Simulation summary

- KPuSn<sub>2</sub>F<sub>8</sub> in P-1, no. 2: r2SCAN+U volume per atom 18 Å3/atom
- CaGa2SiN4 in I-42m: HSE06 volume per atom 12 Å3/atom
- BeCu2Cl4 in I-42m: PBEsol+D3(BJ) volume per atom 19 Å3/atom
- Ta<sub>3</sub>Cr in P4/mmm, no. 123: r2SCAN volume per atom 16 Å3/atom
- SrZn in R-3m, no. 166: r2SCAN+rVV10 volume per atom 34 Å3/atom
- monoclinic zinc diarsenide: r2SCAN+rVV10 volume per atom 23 Å3/atom; vs experimental value: volume = 23.29 Å³/atom (diffraction)
- Ba2Ag2In3 in C2/m: r2SCAN volume per atom 30 Å3/atom
- Ti<sub>2</sub>VFe in P4/mmm, no. 123: r2SCAN volume per atom 14 Å3/atom
- Ni<sub>6</sub>Sn<sub>2</sub>P in P-62m, no. 189: r2SCAN volume per atom 13 Å3/atom
- cinnabar mercuric telluride, biaxial ε<sub>∥</sub> = -1%, (11-20) plane: r2SCAN volume per atom 32 Å3/atom; vs experimental value: unstrained HgTe (F-43m): volume = 33.50 Å³/atom (diffraction)
- KIn2WF8 in C2/m: r2SCAN+U volume per atom 17 Å3/atom
- Ca<sub>5</sub>YIn<sub>6</sub> in Immm, no. 71: r2SCAN volume per atom 28 Å3/atom